Formula; Space group; Case; Theory; Remark; Result; measured
cubic Mg₃Zr₅Rh₂Cd₂; No. 216; -; r2SCAN; -; volume 21.2 Å³/atom; -
orthorhombic rubidium arsenate; No. 62; -; r²SCAN+rVV10; -; "density 4.12 g/cm³; energy above competing phases -187 meV/atom; cohesive energy 4.03 eV/atom"; -
tetragonal sodium carbide; No. 142; (001) in-plane biaxial strain of +2.25%, no out-of-plane cell relaxation; PET-OMAD-S (machine-learned potential); -; "energy relative to the unstrained cell 4.016 meV/atom; mean in-plane stress, positive in tension 1.557 GPa"; -
tetragonal WMo₂; No. 139; -; PBE; -; "density of states within about 0.2 eV of the Fermi level 0.570 states/eV per atom; mean Fermi velocity 7.024 10⁵ m/s"; -
RuPd; P4/mmm; -; PET-OMAD-S (machine-learned potential); doubtful: the cell and its end members may not have kept one structure; energy of mixing from Pd and Ru in the Fm-3m structure 227.4 meV/atom; -
A15 Mo3Ga; Pm-3n; -; LDA; -; volume 14.5 Å³/atom; volume = 15.05 Å³/atom (2 K, diffraction)
orthorhombic TiSO₅; No. 62; +1.6% isotropic strain within the (100) plane; PBE; -; "lattice constant a 11.08 Å; lattice constant b 5.389 Å; lattice constant c 6.756 Å; density 2.633 g/cm³; mean distance to the nearest neighbour 1.572 Å; shortest distance from S to its first shell of neighbours 1.466 Å"; "TiSO5 (Pnma): a = 10.953, b = 5.152, c = 6.426 Å (298 K, diffraction, on the paper's own axes); unstrained TiSO5 (phase not stated): density = 2.96 g/cm³"
antiperovskite Mg₃AsN; No. 221; -; r²SCAN+rVV10; -; formation energy -0.92 eV/atom; -